DFT results

compound	space group	case	functional	remark	result	measured
V2Cs2HF5	Amm2	-	DFT-HSE06	-	theoretical E_g^dir 4.08 eV; crystal density 4.10 g/cm3	-
CuCrSO5	C2/m	-	PBE+U	-	formation energy -1.71 eV/atom	-
palladium diantimonide	Pnnm	-	DFT-r2SCAN	-	crystal density 8.10 g/cm3; ΔE vs. competing phases -42 meV/atom; cohesive energy of the solid 3.41 eV/atom; Fermi-level density of states 0.41 per eV per atom	PdSb2 (pyrite, Pa-3): density = 8.625 g/cm³ (298 K)
2H-tantalum(IV) sulfide	-	isolated sheet, 1 monolayer	PBE+D3(BJ)	-	cleavage energy E_cl 0.56 J/m²	-
CuNaCO3	P21/m	gap: HSE06, wavelength: 589, thickness: 500	an independent-particle absorption spectrum (r2SCAN, shifted to HSE06's gap)	-	theoretical absorption onset relative to the band gap 0.53 eV; refractive index at 589 nm 1.90; double refraction for 589 nm light 0.345	-
Ta2KS4	Pmm2	-	r2SCAN+rVV10	-	magnetic moment per atom 0.00 μB per atom	-
PSF3	P21/c	-	r2SCAN+D4	-	magnetic moment per atom 0.00 μB per atom	-
BiPtBa	P-6m2	wavelength: 633, thickness: 10	DFT-PBEsol	-	minimum plasma energy over polarizations 2.44 eV; reflectivity R(λ = 633 nm) 53 %; −Re(ε)/Im(ε) at a wavelength of 633 nm 0.19; perceptual lightness L* 73; red–green coordinate a* 4; b* value 14	-
K2C2O4·H2O	C2/c	-	r2SCAN+rVV10	-	volume per atom 12.2 Å3/atom	-
BaTl2Se2	P-3m1	-	r2SCAN+rVV10	-	largest principal effective mass of holes 0.46 m0; splitting between the top two valence bands at the VBM 0.90 eV; closest approach in energy of the next band to the lowest conduction band in the vicinity of the CBM 0.73 eV; minimum splitting between the top two valence bands near the VBM 0.81 eV; absolute CBM offset between spin channels 0.00 eV; abs(E_v↑ − E_v↓) 0.00 eV	-
Pt4SbTe3Cl	R-3m	-	DFT-r2SCAN	-	magnetic moment per atom 0.00 μB per atom	-
ScHf2S6	R-3m	(0001) surface	DFT-r2SCAN	-	specific surface energy 0.04 J/m²	-
GaIn2P3	I-4m2	(001) in-plane biaxial strain of -2%	DFT-r2SCAN	-	lowest zone-center optical phonon frequency (negative if imaginary) 65.81 cm⁻¹	-
W2Os2Al11	P-1	-	DFT-r2SCAN	-	crystal density 7.65 g/cm3; ΔE vs. competing phases 39 meV/atom; cohesive energy of the solid 5.11 eV/atom; Fermi-level density of states 0.27 per eV per atom	-
antiperovskite SnCa3O	Pm-3m	-	DFT-PBE	-	volume per atom 22.7 Å3/atom	volume = 22.59 Å³/atom (diffraction)
hcp Li	P63/mmc	+1.5% uniaxial strain along [0001]	DFT-PBEsol	doubtful: the k-mesh, or the interpolation on it, may be too coarse	strain energy E_s 0.291 meV/atom; σ_uniaxial (tensile > 0) 0.536 GPa	-
CuTlO	Cmcm	-	r2SCAN, averaged at 300 K	-	⟨m_h*⟩ 1.498 m0	-
B1 lithium chloride	-	-	HSE06@PBE	-	theoretical E_g^dir 7.880 eV	band gap = 9.4 eV (rock salt, mostly low-temperature values)
Pd2RbSe3	R-3m	-	r2SCAN+rVV10	-	wavenumber of the lowest optical phonon at the Γ point 46 cm⁻¹; maximum zone-center phonon frequency with LO-TO splitting 250 cm⁻¹	-
GaB2N2P	P3m1	-	HSE06@PBE	-	theoretical E_g^dir 2.263 eV	-
Al2GaInO6	Cm	(100) in-plane biaxial strain of +1.5%	DFT-PBE	-	theoretical band-gap energy 2.40 eV	-
CdBiO2Br	Cmcm	-	DFT-HSE06	-	theoretical E_g^dir 3.13 eV	-
GaCsI3	R-3m	-	r2SCAN+rVV10	-	crystal density 4.24 g/cm3; ΔE vs. competing phases 17 meV/atom; cohesive energy of the solid 2.72 eV/atom	-
α-potassium hydrogen difluoride	-	-	HSE06@PBE	-	theoretical E_g^dir 9.419 eV	-